First-principles data

Si2N2O in Cmc2_1, #36, ε_[001] = -0.5%, uniaxial by PBEsol → volume 12.0 Å³/atom [lab value: unstrained Si2N2O (Cmc21): volume 11.76 Å³/atom (diffraction)]
CdZnMnTe3 in Imm2, (116) surface by r²SCAN+rVV10 → surface energy 0.44 J/m2
ScAl3 (111) (Pm-3m) on top of CsAgO (101) (I4/m) by r²SCAN+rVV10 → shortest distance across 1.76 Å, interface dipole 3.19 eV
Sc4Co3In in P4/mmm by r²SCAN with spin–orbit coupling → spin magnetisation 0.12 T
Ba3MgNb2O9 in P-3m1, #164, antisite Ba on the Mg sublattice (BaMg) by DD-RSH-CAM → transition level above valence band (+2/0) 2.19 eV, transition level below conduction band (+2/0) 3.18 eV
BaZn2 in C2/m, #12 by r²SCAN → states at the Fermi level 0.43 per eV per atom
NbCoIr in P6_3/mmc, #194 by r²SCAN → sizes of spin moments (with spin-orbit coupling, Nb) 0.18 μB, sizes of spin moments (with spin-orbit coupling, Co) 1.09 μB
NaBe2AsH2 in P2_1/m, #11 by r²SCAN → volume 13.7 Å³/atom
CuFe(CO3)2 in C2 by r²SCAN+U+rVV10 → density 3.90 g/cm³, energy above competing phases 79 meV/atom
Hf2FePd in P4/mmm, #123 by r²SCAN → field gradient Vzz (Hf) 1.30 ×10²¹ V/m², field gradient's asymmetry (Hf) 0.00, quadrupole coupling size (Hf) 106 MHz, highest NQR line (Hf) 22.8 MHz, field gradient Vzz (Fe) 1.86 ×10²¹ V/m², field gradient's asymmetry (Fe) 0.00
alpha-RbN3 in I4/mcm by r²SCAN → magnetic moment 0.00 μB/atom
Cu16NiFe7Sn8Se32 in Cm, #8 by r²SCAN → shear modulus 22 GPa, Young's modulus 58 GPa
TiGeO4 in P2_1/c, #14, antisite Ti on the Ge sublattice (TiGe) by r²SCAN with HSE06 band edges (remark: further charges may be stable) → transition level above valence band (+2/0) 0.05 eV, transition level below conduction band (+2/0) 3.17 eV
LiZrPdTl in F-43m, #216 by HSE06 → calculated least direct gap 1.45 eV, calculated band gap with spin-orbit coupling 0.73 eV, calculated least direct gap with spin-orbit coupling 1.22 eV
Y2Ir5InGa2 in P4/mbm, #127 by r²SCAN → unscreened plasma energy of free electrons 3.88 eV, least unscreened plasma energy over polarisations 2.67 eV, lowest plasmon 13.18 eV, plasmonic quality −ε1/ε2 at 633 nm 0.01, sunlight absorbed by an opaque piece 41 %, daylight through a 10 nm film 26 %
Fe11O12 in P-1, #2 by r²SCAN+U → mean phonon frequency (Fe) 205 cm-1, mean phonon frequency (O) 388 cm-1
Ag2SiTe3 in Cmc2_1, #36, p-type carriers by HSE06 with spin–orbit coupling → Seebeck coefficient at 300 K (doping 1e+18 per cm³) 403 μV/K, Seebeck coefficient at 300 K (doping 1e+19 per cm³) 218 μV/K, Seebeck coefficient at 300 K (doping 1e+20 per cm³) 107 μV/K, Seebeck coefficient at 300 K (doping 1e+21 per cm³) 42 μV/K
Cu3HgTe2 in C2/m, #12 by r²SCAN+rVV10 → bulk modulus 26 GPa
CdTe, Ag-vacancy pair (AgCd–VTe) by r²SCAN → metastable transition level above valence band (0/-1) 0.42 eV
MnW(PO4)2 in P2_1/m, #11 by r²SCAN+U → shear modulus 32.7 GPa, Young's modulus 81.2 GPa, Poisson ratio 0.24, density 4.85 g/cm³, hydrostatic bulk modulus 50.2 GPa, universal anisotropy index 1.0
P42/mnm SnO2(100) on Pmc21 AlGaN2(010) [wurtzite (10-10)], fit 2 by r²SCAN+rVV10 with HSE06 band edges → valence offset (film less substrate) -1.42 eV, conduction offset (film less substrate) -2.96 eV
CrNi7 in P4/mmm, #123, Mo incorporated on the Cr sublattice (MoCr), 1/4 substitution by GAM (remark: doubtful: it includes the strain energy of another functional's geometry) → substitution energy -0.96 eV
RuSb2 (010) (Pnnm) on top of CaTa4O11 (10-12) (P6_322) by r²SCAN+rVV10 → work of separation 0.608 J/m², shortest distance across 2.14 Å, interface dipole 0.756 eV
SrAcCu2F8 in I-4, #82 by r²SCAN → magnetic moment 0.08 μB/atom
Yb(OH)2Cl in P21/m by r²SCAN+rVV10 → mean Bader charge (Yb) 2.21 e, mean Bader charge (O) -1.32 e, mean Bader charge (H) 0.59 e, mean Bader charge (Cl) -0.77 e
InGa4Te7 in Pmn2_1, #31 by r²SCAN+rVV10 → electron mass (along a) 1.6 m_e, electron mass (along b) 1.8 m_e, electron mass (along c) 5.4 m_e
Rb3(SeO4)F in P-43m, #215 by r²SCAN → energy above hull 22 meV/atom, cohesive energy 3.71 eV/atom, density 3.64 g/cm³
MgZn3S4 in P-43m, #215 by r²SCAN → electron effective mass 0.22 m_e
Fr2ZnFe(CN)6 in Fm-3m, #225 by r²SCAN → energy above hull 0.0 meV/atom, density 4.31 g/cm³, formation energy with spin-orbit coupling -0.210 eV/atom
TiVMo2O6 in R3, +2.4% biaxial strain in the (0001) plane by PBEsol (remark: doubtful: it relaxed to a cell whose proportions differ from the given one's by over 8%) → magnetic moment 0.10 μB/atom
RuRhPt in Pmmn, #59 by r²SCAN → interband ε2 (3 eV) 18, interband ε2 (5 eV) 4.2
FeCoSi2 in P2_1, #4 by r²SCAN → plasma frequency 1.00 eV, rms Fermi velocity 1.68 ×10⁵ m/s, resistivity times mean free path 102 ×10⁻¹⁶ Ω m², lowest plasma frequency 0.85 eV, highest plasma frequency 1.10 eV, resistivity times mean free path along best axis 70.1 ×10⁻¹⁶ Ω m²